{"formula": "orthorhombic CaGa2S2Se2", "sg": "Cccm", "case": "constrained to the SrGa2S2Se2 lattice", "xc": "r2SCAN", "lowest ω_opt(Γ) (< 0 if imaginary) [cm-1]": 41.60}
{"formula": "tetragonal LaCu2GaSi", "sg": "I4mm", "xc": "r2SCAN", "CIELAB lightness": 74, "a* value": 2, "b* (CIELAB color)": 2, "C*": 3}
{"formula": "tetragonal BeCu2Cl4", "sg": "I-42m", "case": "at 8 GPa", "xc": "HSE06", "lattice parameter along the a axis [Å]": 4.973, "mass density [g/cm^3]": 3.800, "mean nearest-neighbour (NN) spacing [Å]": 2.065, "d_min(Cl–first shell) [Å]": 1.989, "maximum distance from Cl to its first-shell neighbors [Å]": 2.257, "(V − V_0)/V_0 [%]": -17.84}
{"formula": "Rb2TeCl4F2", "sg": "C2/m", "xc": "r2SCAN+rVV10", "first-neighbor distance r(Te–F) [Å]": 2.05, "first-neighbor distance r(Te–Cl) [Å]": 2.57, "first-neighbor distance r(Rb–F) [Å]": 2.80}
{"formula": "orthorhombic Mg2Cd3ZnTe6", "sg": "C222", "xc": "PET-OMAD-S (machine-learned potential)", "ΔH_f [eV atom⁻¹]": -0.53}
{"formula": "(100) tetragonal Sr2Sc2Bi2S surface", "sg": "I4/mmm", "case": "t_film = 9.7 Å", "xc": "HSE06", "workfunction [eV]": 2.85}
{"formula": "rhombohedral NaMoCl6", "sg": "R-3", "case": "ε_[0001] = +3%, uniaxial", "xc": "r2SCAN", "lowest ω_opt(Γ) (< 0 if imaginary) [cm-1]": -381.6}
{"formula": "LaW2B6", "sg": "Immm", "xc": "r2SCAN", "Fermi-level DOS projected onto La 5d orbitals (per eV per La atom)": 0.15, "Fermi-level DOS projected onto La 4f orbitals (per eV per La atom)": 0.17, "Fermi-level DOS projected onto W 5d orbitals (per eV per W atom)": 0.61, "Fermi-level DOS projected onto B 2p orbitals (per eV per B atom)": 0.12}
{"formula": "Hf2TlC MAX phase", "xc": "r2SCAN+SOC", "remark": "The undoped crystal's own electrons and holes change the coefficient by 10 μV/K or more up to 10²¹ per cm³ at 300 K, up to 10²¹ at 600 K and up to 10²¹ at 900 K, and the second set's often at heavier doping and lower temperature too. Those values hang on the overlap, and on giving electrons and holes the same relaxation time. r2SCAN can close a real gap. HSE06 gives these bands no gap", "conductivity-to-relaxation-time ratio (undoped, a direction, 300 K) [×10¹⁸ per Ω m s]": 470, "conductivity-to-relaxation-time ratio (undoped, a direction, 600 K) [×10¹⁸ per Ω m s]": 470, "conductivity-to-relaxation-time ratio (undoped, a direction, 900 K) [×10¹⁸ per Ω m s]": 480, "undoped electrical conductivity over relaxation time along the c axis at 300 K [×10¹⁸ per Ω m s]": 54, "undoped electrical conductivity over relaxation time along the c axis at 600 K [×10¹⁸ per Ω m s]": 56, "undoped electrical conductivity over relaxation time along the c axis at 900 K [×10¹⁸ per Ω m s]": 58}
{"formula": "orthorhombic NbWAl", "sg": "Cmcm", "xc": "vdW-DF2", "V/N [Å³/atom]": 17.3}
{"formula": "Ag9Zn", "sg": "P4/m", "xc": "r2SCAN", "V/N [Å³/atom]": 17.0}
{"formula": "tetragonal CsMnSb", "sg": "P4/nmm", "xc": "SCAN", "conduction-band effective mass [m0]": 0.28}
{"formula": "TaPt4", "sg": "I4/m", "xc": "HSEsol+SOC", "V/N [Å³/atom]": 15.1}
{"formula": "trigonal BaTiTeO6", "sg": "P312", "xc": "HSE06", "theoretical VBM–CBM gap [eV]": 4.16}
{"formula": "MgAl2O4", "sg": "Cmcm", "case": "S substituting for O (next to 4 Al), 4.17% S", "xc": "GW (G0W0@r2SCAN)", "theoretical widest DOS gap near the Fermi level E_F [eV]": 7.269, "theoretical gap between the highest occupied and lowest unoccupied levels [eV]": 7.269}
{"formula": "CsRb2LaF6", "sg": "C2/m", "xc": "r2SCAN", "mean Bader effective charge Q_B of Cs [e]": 0.92, "mean Bader effective charge Q_B of Rb [e]": 0.91, "mean Bader effective charge Q_B of La [e]": 2.31, "mean Bader effective charge Q_B of F [e]": -0.84}
{"formula": "K4ZnSb2", "sg": "R-3m", "case": "(11-20) surface, 8.9 Å film", "xc": "PBEsol", "surface energy per unit area [J/m^2]": 0.28}
{"formula": "orthorhombic SrNi2Al5", "sg": "Immm", "xc": "r2SCAN", "44 component of the elastic stiffness tensor in Voigt notation [GPa]": 49.8, "55 component of the elastic stiffness tensor in Voigt notation [GPa]": 61.9, "66 component of the elastic stiffness tensor in Voigt notation [GPa]": 80.7}
{"formula": "Ti8AlGe2", "sg": "C2/m", "xc": "r2SCAN", "V/N [Å³/atom]": 16.6}
{"formula": "monoclinic Nb2WTiC4", "sg": "Cm", "xc": "r2SCAN", "mass density [g/cm^3]": 8.711, "mean nearest-neighbour (NN) spacing [Å]": 2.195, "lattice parameter along the a axis [Å]": 7.602, "lattice parameter b [Å]": 3.004, "c lattice constant [Å]": 7.796, "β (conventional cell) [°]": 94.41}
{"formula": "triclinic C3H19NNa2O12P2", "sg": "P-1", "xc": "r2SCAN+rVV10", "11 component of the elastic stiffness tensor in Voigt notation [GPa]": 64.3, "12 component of the elastic stiffness tensor in Voigt notation [GPa]": 20.4, "13 component of the elastic stiffness tensor in Voigt notation [GPa]": 20.6, "22 component of the elastic stiffness tensor in Voigt notation [GPa]": 63.9, "23 component of the elastic stiffness tensor in Voigt notation [GPa]": 28.9, "33 component of the elastic stiffness tensor in Voigt notation [GPa]": 61.1}
{"formula": "orthorhombic C6H4INS2", "sg": "P212121", "observed": "volume = 14.65 Å³/atom (295 K, diffraction)", "xc": "r2SCAN+rVV10", "V/N [Å³/atom]": 14.1}
{"formula": "CdVI4", "sg": "C2/m", "xc": "r2SCAN+U+rVV10", "V spin moment magnitude (with SOC) [μ_B]": 2.70}
{"formula": "tetragonal CaRuIrGa2", "sg": "P4/nmm", "xc": "r2SCAN", "normalized volume derivative of the magnetic moment, (V/M)(dM/dV)": 0.59, "bulk modulus −V(∂P/∂V) [GPa]": 118}